First-principles data

## La₄Cu₆MnS₁₀ in P-1, no. 2
r2SCAN results
formation energy: -1.43 eV per atom

## SrCaSi₂ in Amm2, no. 38
r2SCAN results
formation energy: -0.56 eV per atom

## CdZnTe₂ in P-4m2, no. 115
r2SCAN+rVV10 results
formation energy: -0.51 eV per atom

## C14H14CdN2O5 in P-1
r2SCAN+rVV10 results
formation energy: -0.37 eV per atom

## Y₂AsSe in R-3m, no. 166
r2SCAN results
formation energy: -1.98 eV per atom

## La₃Ni₄Si₄ in Immm, no. 71
PBEsol results
formation energy: -0.77 eV per atom

## FePdSe4 in P-1
r2SCAN results
formation energy: -0.23 eV per atom

## Cd₂SeS in P3m1, no. 156
r2SCAN results
formation energy: -0.78 eV per atom

## Ti2VTe4 in Cm
r2SCAN results
formation energy: -0.78 eV per atom

## Sr₃CaRu₂O₉ in P2₁/c, no. 14
r2SCAN results
formation energy: -2.36 eV per atom

## TiRh in Cmmm, no. 65
TPSS results
formation energy: -0.74 eV per atom
experiment: TiRh (phase not stated): formation enthalpy -143 kJ/mol (calorimetry at 1400 K, high-temperature mixing calorimetry)

## TaV₃C in Pnma, no. 62
r2SCAN results
formation energy: -0.37 eV per atom

## Tutton salt K₂Cu(SO₄)₂·6H₂O
r2SCAN+U results
formation energy: -1.39 eV per atom

## Cu₃PSe₄ in I-42m, no. 121
r2SCAN results
formation energy: -0.21 eV per atom

## C₁₆H₁₄N₂O₃S in P-1, no. 2
r2SCAN+rVV10 results
formation energy: -0.17 eV per atom

## SrAl₂Sb₂ in R-3m, no. 166
r2SCAN+rVV10 results
formation energy: -0.56 eV per atom

## ZnSbBr in Cmcm, no. 63
rev-vdW-DF2 results
formation energy: -0.42 eV per atom

## Na₂Y₁₄RhO₁₄I₁₄Br₅ in P-1, no. 2
r2SCAN results
formation energy: -2.67 eV per atom

## Ca₃SnSe₄ in Pm-3m, no. 221
PBEsol results
formation energy: -1.63 eV per atom

## RaZrO3 in Pm-3m
PBEsol results
remark: doubtful: two programs disagree under PBEsol
formation energy: -3.31 eV per atom

## WMo₂O₆ in I4/m, no. 87
r2SCAN+U results
formation energy: -2.00 eV per atom

## Na₂SrAg₂Sb₂ in R-3m, no. 166
r2SCAN+rVV10 results
formation energy: -0.60 eV per atom

## TbSnGe in Cmcm, no. 63
r2SCAN results
formation energy: -0.70 eV per atom

## AlPO₄ in P-4n2, no. 118
r2SCAN+rVV10 results
formation energy: -2.86 eV per atom
experiment: AlPO4 (P3221): formation enthalpy -1734 kJ/mol (298.15 K, HF solution calorimetry of Juza et al.)

## Rb₂TeO₄ in Ama2, no. 40
r2SCAN results
formation energy: -1.50 eV per atom

## Ti₆NbMoCu₄ in Pmmm, no. 47, superlattice with a 1 + 1 repeat
HSE06 results
remark: doubtful: it includes the strain energy of another functional's geometry
formation energy: 0.03 eV per atom

## NaYbP₂S₆ in P-1, no. 2
optB88-vdW results
formation energy: -0.87 eV per atom

## Fe₂CoPtNi₂ in P4mm, no. 99
MACE-MPA-0 (machine-learned potential) results
formation energy: -0.03 eV per atom

## RbMgI₃ in Pnma, no. 62
r2SCAN+rVV10 results
formation energy: -1.43 eV per atom

## NaCl-type YSb
LAK results
formation energy: -1.18 eV per atom
experiment: formation enthalpy -249.3 kJ/mol (powder, high-temperature direct synthesis calorimetry)

## GdMn2O5 in Pbam
r2SCAN+U results
formation energy: -2.64 eV per atom

## Tl₃BS₃ in P2₁/m, no. 11
r2SCAN results
formation energy: -0.52 eV per atom